2H-SiC (space group P6_3mc) was studied in PET-OMAD-S (machine-learned potential), where its entropy at 298.15 K equals 17.198 J/(mol K). In the lab, SiC (6-layer polytype, P63mc) shows a standard entropy of 16.5 J/(mol K) (298.15 K, evaluated compilation).

Within PBEsol, SrPbF4 (space group P4/mmm) is found to have a mean linear thermal expansion coefficient at 300 K of 20.57 10⁻⁶/K, a mean Grüneisen parameter at 300 K of 2.003, a heat capacity at constant pressure at 300 K of 143.94 J/(mol K) and an entropy at 298.15 K of 190.44 J/(mol K).

Within PBEsol, harmonic, at constant volume, YTcSi (space group P4/nmm) (element: Y) is found to have a harmonic heat capacity at 298 K by PBEsol of 68.1 J/(mol K).

Na3AlF6 (space group R3) was studied in a learned potential, harmonic, at constant volume, on a structure that the potential relaxed and DFT didn't, where its harmonic heat capacity at 298 K by a learned potential equals 206 J/(mol K). Measurements on Na3AlF6 (cryolite, P21/c) find a heat capacity of 222 J/(mol K) (289 to 328 K, mean over the temperature range).

pyrite-type NiSe2 (double counting: fixed, kelvin: 600) was studied in PBEsol+DMFT at 600 K with a fixed double counting, paramagnetic, where its paramagnet's gap by DMFT equals 0.0 eV, its mass enhancement by DMFT equals 1.6, its electronic heat capacity coefficient γ by DMFT, per formula unit equals 8.7 mJ/(mol K²), its paramagnet's largest lasting local moment along one axis by DMFT equals 0.3 μB and its largest instantaneous local moment along one axis by DMFT equals 1.09 μB. In the lab, NiSe2 (Pa-3) shows a Sommerfeld coefficient of 8.49 mJ/(mol K²) (by heat capacity).

Within r2SCAN+rVV10, harmonic, Cs2SrBr2Cl2 (space group I4/mmm) is found to have a ratio of the lowest phonon gap's upper edge to its lower (1 if there is no gap) by r2SCAN of 1.36, a zero-point energy by r2SCAN of 16.1 meV per atom and a vibrational entropy at 298 K by r2SCAN of 376.6 J/(mol K).

Within self-consistent phonons (a learned potential corrected by r2SCAN+rVV10, on DFT's structure as the potential relaxed it when warm), Cs3CuTeS9 (space group Cmce) is found to have a temperature from which it is stable by SCPH in a potential corrected to r2SCAN of 0.0 K, a static frequency of the softest mode that doubles the cell at 300 K by SCPH in a potential corrected to r2SCAN of 18 cm⁻¹, a static frequency of the lowest optical mode at Γ at 300 K by SCPH in a potential corrected to r2SCAN of 22 cm⁻¹, a lowest static frequency in the superlattice at 300 K by SCPH in a potential corrected to r2SCAN of 18 cm⁻¹, a vibrational entropy at 300 K by SCPH in a potential corrected to r2SCAN of 540 J/(mol K) and a vibrational free energy at 300 K by SCPH in a potential corrected to r2SCAN of -35.4 meV per atom.

CsPaO3 (space group Pm-3m) was studied in PBEsol, harmonic, where its ratio of the lowest phonon gap's upper edge to its lower (1 if there is no gap) by PBEsol equals 1.81, its zero-point energy by PBEsol equals 43.0 meV per atom and its vibrational entropy at 298 K by PBEsol equals 142.0 J/(mol K).

Within PBEsol, C54-TiSi2 is found to have a lowest optical phonon at the zone centre (negative if imaginary) of 189.6 cm⁻¹, a mean linear thermal expansion coefficient at 300 K of 8.883 10⁻⁶/K, a mean Grüneisen parameter at 300 K of 1.557, a heat capacity at constant pressure at 300 K of 65.52 J/(mol K) and an entropy at 298.15 K of 61.41 J/(mol K). When it is measured, the linear thermal expansion coefficient is 12.5 10⁻⁶/K, the heat capacity is 65.49 J/(mol K) (298 K) and the standard entropy is 61.1 J/(mol K) (298.15 K).

Zr5AlSb3 (space group P6_3/mcm) was studied in PBEsol, quasi-harmonic to first order, at constant pressure, with the electrons' part, if any, where its heat capacity at constant pressure at 300 K by PBEsol equals 216.9 J/(mol K).

Within a learned potential, harmonic, on a structure that the potential relaxed and DFT didn't, Sc2Zr5Ir3 (space group P4/mbm) (element: Sc) is found to have a ratio of the lowest phonon gap's upper edge to its lower (1 if there is no gap) by a learned potential of 1, a zero-point energy by a learned potential of 26.7 meV per atom, a vibrational entropy at 298 K by a learned potential of 366 J/(mol K), a mean frequency of Sc's vibrations by a learned potential of 160 cm⁻¹ and a root-mean-square displacement of Sc along one axis at 298 K by a learned potential of 0.093 Å.

fluorite-type CuAl2 (space group Fm-3m) was studied in PBE, where its lowest optical phonon at the zone centre (negative if imaginary) equals 254.6 cm⁻¹, its mean linear thermal expansion coefficient at 300 K equals 12.81 10⁻⁶/K, its mean Grüneisen parameter at 300 K equals 1.581, its heat capacity at constant pressure at 300 K equals 69.69 J/(mol K) and its entropy at 298.15 K equals 79.41 J/(mol K). When CuAl2 (I4/mcm) is measured, the linear thermal expansion coefficient is 16.1 10⁻⁶/K and the heat capacity is 73.56 J/(mol K) (290 to 373 K, mean over 17-100 C).

ZrTi2B6 (space group R-3m) was studied in PBEsol, where its mean linear thermal expansion coefficient at 300 K equals 4.718 10⁻⁶/K, its mean Grüneisen parameter at 300 K equals 1.304, its heat capacity at constant pressure at 300 K equals 136.26 J/(mol K) and its entropy at 298.15 K equals 90.99 J/(mol K).

Within PBEsol, CsCl-type NiGa is found to have a mean linear thermal expansion coefficient at 300 K of 16.76 10⁻⁶/K, a mean Grüneisen parameter at 300 K of 2.646, a heat capacity at constant pressure at 300 K of 49.84 J/(mol K) and an entropy at 298.15 K of 69.58 J/(mol K). Experiment gives it a linear thermal expansion coefficient of 15.7 10⁻⁶/K (293 K, provisional recommended values).

full-Heusler ScPd2Sn was studied in PBEsol, where its lowest optical phonon at the zone centre (negative if imaginary) equals 79.38 cm⁻¹, its mean linear thermal expansion coefficient at 300 K equals 15.09 10⁻⁶/K, its mean Grüneisen parameter at 300 K equals 2.727, its heat capacity at constant pressure at 300 K equals 101.08 J/(mol K) and its entropy at 298.15 K equals 167.04 J/(mol K).

La3PbTe4 (space group Pm-3m) was studied in PBEsol, where its mean linear thermal expansion coefficient at 300 K equals 12.95 10⁻⁶/K, its mean Grüneisen parameter at 300 K equals 1.741, its heat capacity at constant pressure at 300 K equals 203.36 J/(mol K) and its entropy at 298.15 K equals 389.60 J/(mol K).